DFT results

compound & space group & system & method & remark & atomic volume [Å³ per atom] & measured \\
\hline
RuMn$_2$Ba$_3$O$_9$ & #160 & - & r²SCAN+U & - & 13.4 & - \\
Al$_3$CuP$_2$S$_2$ & #115 & - & MACE-MPA-0 (machine-learned potential) & - & 19.9 & - \\
MgSiO$_3$ (magnesium metasilicate) & #161 & 6 GPa & rigid-ion Morse (force field) & - & 8.7 & MgSiO3 (Pbca) at ambient pressure: volume 10.43 Å³/atom (diffraction) \\
CsSmCdSe3 & Cmcm & - & vdW-DF2 & - & 35.4 & volume 31.66 Å³/atom (153 K, diffraction) \\
GeSi$_2$C$_3$ & #8 & -1% biaxial strain parallel to (001) & vdW-DF2 & - & 11.8 & - \\
CuScMg$_2$ & #139 & - & PET-OMat-S (machine-learned potential) & - & 19.7 & - \\
AgCuCa$_4$ & #15 & - & r²SCAN & - & 30.6 & - \\
V & Pm-3n & - & GGA-PBEsol & - & 13.2 & V (Im-3m): volume 13.72 Å³/atom (diffraction) \\
SnGa$_2$Mg & #123 & - & r²SCAN & - & 20.6 & - \\
PdZr$_2$H$_2$ & #139 & - & HISS & doubtful: it relaxed to a cell whose proportions differ from the given one's by over 8% & 12.9 & - \\
MgCr$_2$O$_{10}$P$_2$ & #2 & - & r²SCAN+U & - & 10.8 & - \\
Zn$_2$SeS & #115 & - & PET-MAD-S 1.6 (machine-learned potential) & - & 21.1 & - \\
Mo$_2$Cr$_2$Te$_5$ & #2 & - & r²SCAN+rVV10 & - & 25.1 & - \\
CaCoH4 & Cmcm & - & r²SCAN & - & 8.4 & - \\
Ca5Zn4 & P21/c & - & r²SCAN & - & 28.0 & - \\
Na$_2$TiF$_6$ (sodium fluorotitanate) & #189 & - & PET-MAD-S 1.6 (machine-learned potential) & - & 10.2 & Na2TiF6 (P-3m1): volume 13.93 Å³/atom (diffraction) \\